{"formula": "Sr2CuO2Cl", "sg": "R-3m", "xc": "PBEsol", "elastic constant C33 [GPa]": 84.68, "elastic constant C44 [GPa]": 17.21, "Poisson's ratio (Hill)": 0.340, "isotropic aggregate VP [km/s]": 4.502, "aggregate shear-wave velocity VS [km/s]": 2.215, "Debye temperature (elastic) [K]": 268.9}
{"formula": "orthorhombic CuFe2S3", "xc": "vdW-DF2", "elastic constant C33 [GPa]": 90.6, "elastic constant C44 [GPa]": 24.0, "elastic constant C66 [GPa]": 16.9}
{"formula": "Hf2ZrSe2Te4", "sg": "P3m1", "xc": "rVV10", "elastic constant C33 [GPa]": 41.70, "elastic constant C44 [GPa]": 12.26, "Poisson's ratio (Hill)": 0.236}
{"formula": "Rb2PdF6", "sg": "P-3m1", "xc": "HSE06", "elastic constant C33 [GPa]": 28.87, "elastic constant C44 [GPa]": 6.36, "Poisson's ratio (Hill)": 0.307, "isotropic aggregate VP [km/s]": 2.820, "aggregate shear-wave velocity VS [km/s]": 1.487, "Debye temperature (elastic) [K]": 192.7}
{"formula": "Cu", "sg": "Fm-3m", "xc": "optB88-vdW", "elastic constant C33 [GPa]": 174, "elastic constant C44 [GPa]": 71.6, "elastic constant C66 [GPa]": 71.6, "measured": "C44 = 75.4 GPa (at room temperature, by averaging published measurements, on single crystals), C66 = 75.2 GPa (single crystal)"}
{"formula": "CsLuSSe", "sg": "R3m", "xc": "PBEsol", "elastic constant C33 [GPa]": 93.24, "elastic constant C44 [GPa]": 23.13, "Poisson's ratio (Hill)": 0.255, "isotropic aggregate VP [km/s]": 3.557, "aggregate shear-wave velocity VS [km/s]": 2.041, "Debye temperature (elastic) [K]": 221.1}
{"formula": "GeSi3", "sg": "P-6m2", "xc": "PBEsol", "elastic constant C33 [GPa]": 201.2, "elastic constant C44 [GPa]": 46.07, "Poisson's ratio (Hill)": 0.226, "Vickers hardness predicted by an empirical model [GPa]": 8.850, "isotropic aggregate VP [km/s]": 7.243, "aggregate shear-wave velocity VS [km/s]": 4.308}
{"formula": "CaZr4Zn5", "sg": "P4/mmm", "xc": "PBEsol", "elastic constant C33 [GPa]": 127.9, "elastic constant C44 [GPa]": 58.70, "Poisson's ratio (Hill)": 0.303, "isotropic aggregate VP [km/s]": 4.785, "aggregate shear-wave velocity VS [km/s]": 2.543, "Debye temperature (elastic) [K]": 318.5}
{"formula": "ZrCu2Ga", "sg": "P6_3/mmc", "xc": "PBEsol", "elastic constant C33 [GPa]": 232.0, "elastic constant C44 [GPa]": 66.93, "Poisson's ratio (Hill)": 0.303, "isotropic aggregate VP [km/s]": 5.360, "aggregate shear-wave velocity VS [km/s]": 2.851, "Debye temperature (elastic) [K]": 385.9}
{"formula": "tetragonal Ni3P", "xc": "HSE06+D3", "elastic constant C33 [GPa]": 348, "elastic constant C44 [GPa]": 89.1, "elastic constant C66 [GPa]": 100}
{"formula": "Y2Rh3Si", "sg": "R-3m", "xc": "PBEsol", "elastic constant C33 [GPa]": 286.9, "elastic constant C44 [GPa]": 34.80, "unscreened plasma energy averaged over polarisation directions [eV]": 4.431, "bare in-plane plasma frequency ωp,ab [eV]": 3.543, "bare c-axis plasma frequency ωp,c [eV]": 5.813, "ρ × λ (directional average) [10⁻¹⁶ Ω m²]": 12.88}
{"formula": "LuSbS", "sg": "I4/mmm", "xc": "r2SCAN", "elastic constant C33 [GPa]": 171.8, "elastic constant C44 [GPa]": 30.46, "Poisson's ratio (Hill)": 0.296, "isotropic aggregate VP [km/s]": 4.085, "aggregate shear-wave velocity VS [km/s]": 2.198, "Debye temperature (elastic) [K]": 256.7}
{"formula": "Ti4Pt", "sg": "R-3m", "xc": "PBEsol", "elastic constant C33 [GPa]": 266.7, "elastic constant C44 [GPa]": 66.03, "Poisson's ratio (Hill)": 0.318, "isotropic aggregate VP [km/s]": 5.341, "aggregate shear-wave velocity VS [km/s]": 2.761, "Debye temperature (elastic) [K]": 368.4}
{"formula": "NaMnF3", "sg": "Pnma", "xc": "BLYP", "elastic constant C33 [GPa]": 87.9, "elastic constant C44 [GPa]": 21.2, "elastic constant C66 [GPa]": 23.8}
{"formula": "Mg3BN3", "sg": "P4/mmm", "case": "initial space group P4/mmm", "xc": "PBEsol", "elastic constant C33 [GPa]": 267.6, "elastic constant C44 [GPa]": 20.94, "Poisson's ratio (Hill)": 0.312, "isotropic aggregate VP [km/s]": 8.180, "aggregate shear-wave velocity VS [km/s]": 4.276, "Debye temperature (elastic) [K]": 646.9}
{"formula": "TaWNb2Si4Sb4", "sg": "I4mm", "xc": "r2SCAN", "elastic constant C33 [GPa]": 272.8, "elastic constant C44 [GPa]": 107.0, "Poisson's ratio (Hill)": 0.218, "isotropic aggregate VP [km/s]": 5.662, "aggregate shear-wave velocity VS [km/s]": 3.398, "Debye temperature (elastic) [K]": 426.9}
{"formula": "Ti2Te", "sg": "P6_3/mmc", "xc": "AM05", "elastic constant C33 [GPa]": 222.4, "elastic constant C44 [GPa]": 77.68, "Poisson's ratio (Hill)": 0.256, "isotropic aggregate VP [km/s]": 5.397, "aggregate shear-wave velocity VS [km/s]": 3.092, "Debye temperature (elastic) [K]": 378.9}
{"formula": "HfAsP", "sg": "P4/nmm", "xc": "PBEsol", "elastic constant C33 [GPa]": 273.8, "elastic constant C44 [GPa]": 36.17, "Poisson's ratio (Hill)": 0.308, "isotropic aggregate VP [km/s]": 4.755, "aggregate shear-wave velocity VS [km/s]": 2.507, "Debye temperature (elastic) [K]": 324.8}